Calculated properties

## HfTaW2C4 [C2/m], -0.8% biaxial strain in the (001) plane
PBEsol results
theoretical band gap: 0.00 eV

## Zr2Fe3Si [P6_3/mmc], (10-10) surface
r2SCAN results
WF: 3.87 eV

## ReO3-type calcium hexafluorozirconate
AFQMC on the volume (with the RPA's size correction) results
AFQMC bulk modulus: 62.4 GPa
equilibrium volume V_0 from auxiliary-field QMC: 19.31 A^3/atom
volume correction ΔV/V from AFQMC: -0.6 %
experiment: bulk modulus 37 GPa (300 K)

## GaBNSb [Pmc2_1]
r²SCAN+SOC results
ΔE_f: -0.03 eV/atom

## SnV4O12 [C2]
r2SCAN results
bulk-to-shear modulus ratio: 1.94
speed of sound (longitudinal): 4.71 km/s
shear-wave speed c_s: 2.61 km/s
mean sound velocity v_m: 2.90 km/s
Debye temperature: 352 K
κ_min: 0.92 W/m-K

## BaMg6Zn6 [Immm]
r2SCAN results
Ba 5d partial density of states at the Fermi level per eV per Ba atom: 0.97
Zn 3d partial density of states at the Fermi level per eV per Zn atom: 0.005

## HfVTi2S8 [P3m1], on the lattice of HfZrTi2S8
rVV10 results
frequency of the lowest Γ-point optical mode (negative values denote imaginary frequencies): -171.0 cm^-1

## Sr2AlGeP [P2_1/m], lithium on the strontium site, site 2e at 0.18 0.25 0.4, in the growth that favours it most
r²SCAN+rVV10 with HSE06 band edges results
E_form at the VBM (q = +1): 2.36 eV
E_form at the VBM (q = 0): 1.96 eV
E_form at the VBM (q = -1): 1.97 eV

## Ti2MnPd2CoAl2 [P-4m2]
PET-OMat-S (machine-learned potential) results
Hill shear modulus: 62.14 GPa
VRH Young's modulus: 164.8 GPa
second-order elastic constant C11: 255.0 GPa
second-order elastic constant C12: 85.11 GPa
second-order elastic constant C13: 132.7 GPa
second-order elastic constant C33: 209.1 GPa

## Hg2PBrCl [C2/m], self-trapped electron
r²SCAN+rVV10 results
remark: no self-trapped carrier was found
polaron binding energy: 0.00 eV

## Ba2Pt3O8 [R-3m], at 600 K
r2SCAN results
Λ_median of heat-carrying phonons: 23 nm
thermal-conductivity-weighted median phonon group velocity: 2.3 km/s
median relaxation time of heat-carrying phonons: 9.7 ps

## ordered Sr1.25Ca0.75Si [Pm], positive charge carriers (holes)
HSE06 with spin–orbit coupling results
peak thermoelectric power factor per relaxation time at 300 K: 8.9 ×10¹⁰ W/(m K² s)
peak thermoelectric power factor per relaxation time at 600 K: 20 ×10¹⁰ W/(m K² s)
peak thermoelectric power factor per relaxation time at 900 K: 27 ×10¹⁰ W/(m K² s)